Computed values

We ran r²SCAN+rVV10 on rhombohedral CdI (space group R-3m) and found that its energy of formation is -0.5 eV per atom.

When cubic TiNb (space group Fd-3m) is calculated with AM05 (remark: without LO-TO splitting), the top optical phonon is 240 cm⁻¹.

When tetragonal LuOs2Si2 (space group I4/mmm) is calculated with DFT (PBEsol), the lattice constant a is 4.112 Å, the lattice constant c is 9.529 Å, the density is 12.61 g/cm³, the mean distance to the nearest neighbour is 2.528 Å and the mean distance from Lu to its 16 nearest neighbours is 3.145 Å. In the lab, it shows a = 4.12, c = 9.573 Å.

When monoclinic Y8PdCu2 (space group C2/m) is calculated with DFT (r2SCAN), the resistivity times mean free path along worst axis is 31.3 ×10⁻¹⁶ Ω m² and the spin polarisation of current is 24 %.